Computed values

At the rev-vdW-DF2 level, hexagonal WMo₂Se₂Te₄ (space group P6̄m2) shows a volume of 24 Å³ per atom.
According to r2SCAN+rVV10, monoclinic BiPaTe₄ (space group P2/m) has a volume of 38 Å³ per atom.
According to vdW-DF-cx, KCdCl2Br (space group P4/mmm) has a volume of 29 Å³ per atom.
According to DFT-r2SCAN, monoclinic Sr₂Rh₂Ge (space group C2/c) has a volume of 23 Å³ per atom.
According to DFT-r2SCAN, orthorhombic V₁₂WSi₃ (space group Pmmm) has a volume of 13 Å³ per atom.
At the r2SCAN+U level, orthorhombic FeAm₃O₆ (space group Cmc2₁) shows a volume of 14 Å³ per atom.
At the r2SCAN+U+rVV10 level, monoclinic Ca₂VCl₆ (space group C2/m) shows a volume of 25 Å³ per atom.
At the DFT-r2SCAN level, Hf4CoSi (space group I422) shows a volume of 18 Å³ per atom.
According to DFT-PBEsol, triclinic TaV₅Nb (space group P1̄) (pressure: 5 GPa) has a volume of 14 Å³ per atom.
At the PET-OMat-S (machine-learned potential) level, rhombohedral CaAl₂As₂ (space group R3̄m) shows a volume of 24 Å³ per atom.
At the DFT (LDA) level, Ag2Ga2SeSTe2 (space group C2) (+0.5% biaxial strain in the (001) plane) shows a volume of 25 Å³ per atom.
According to MACE-MPA-0 (machine-learned potential), orthorhombic SrGeO₂ (space group Pmmn) (remark: doubtful: it relaxed to a cell whose proportions differ from the given one's by over 8%) has a volume of 21 Å³ per atom.
According to DFT (LDA), monoclinic Cr₂Pd₃Pt₅ (space group Pm) (remark: not the ground state; doubtful) has a volume of 14 Å³ per atom.
According to DFT-r2SCAN, orthorhombic ScRhP (space group Pnma) has a volume of 15 Å³ per atom.
According to r2SCAN+U, orthorhombic Nb₂VO₅ (space group Cmc2₁) has a volume of 12 Å³ per atom.
At the DFT-PBEsol level, orthorhombic ScIrGa₂ (space group Cmcm) (pressure: 4.5 GPa) shows a volume of 16 Å³ per atom.
According to r2SCAN+D4, rhombohedral GaS (space group R3m) has a volume of 22 Å³ per atom. Experimentally, GaS (P63/mmc) has a volume of 21.57 Å³/atom (diffraction).
At the PET-OMAD-S (machine-learned potential) level, rhombohedral ordered Sn₀.₆Si₀.₃Ge₀.₁ (space group R3m) shows a volume of 29 Å³ per atom.
According to DFT-r2SCAN, monoclinic TiIr₂ (space group C2/m) has a volume of 15 Å³ per atom.
At the SCAN level, rhombohedral MgSe₂ (space group R3̄m) shows a volume of 25 Å³ per atom.
At the HSE06+D3 level, trigonal In₆TeSe₂S₃ (space group P3m1) (under uniaxial strain of -3% in the [112̄0] direction) shows a volume of 29 Å³ per atom.
According to DFT-PBEsol, triclinic Au₂CuAlTe₄ (space group P1) has a volume of 28 Å³ per atom.
At the DFT-r2SCAN level, YAgHg2F8 (space group I422) shows a volume of 14 Å³ per atom.
According to PET-OMat-S+D3(BJ) (machine-learned potential), monoclinic ordered La₂Te₂.₇₅S₀.₂₅ (space group C2) has a volume of 39 Å³ per atom.
At the DFT-PBEsol level, tetragonal Mg₂Cd₂CoCu₃ (space group P4/mmm) ((2+2) SL) shows a volume of 15 Å³ per atom.
According to DFT-r2SCAN, cubic Ti₃MoN (space group Pm3̄m) has a volume of 14 Å³ per atom.
According to DFT-r2SCAN, tetragonal Zr₂MnCd (space group P4/mmm) (pressure: 7.5 GPa) has a volume of 18 Å³ per atom.
According to DFT-PBEsol, rhombohedral Nb₃Ru₄In (space group R3̄m) has a volume of 16 Å³ per atom.
According to r2SCAN+rVV10, trigonal MoReS₃Se (space group P3m1) has a volume of 18 Å³ per atom.
According to DFT (LDA), rock-salt InP (space group Fm-3m) has a volume of 20 Å³ per atom. In the lab, InP (F-43m) shows a volume of 25.27 Å³/atom (diffraction).
At the DFT-PBEsol level, tetragonal Nb₂IrPd (space group P4/mmm) shows a volume of 16 Å³ per atom.
According to r2SCAN+rVV10, 3R-MoTe₂ has a volume of 26 Å³ per atom. Experimentally, MoTe2 (P63/mmc) has a volume of 24.96 Å³/atom (diffraction).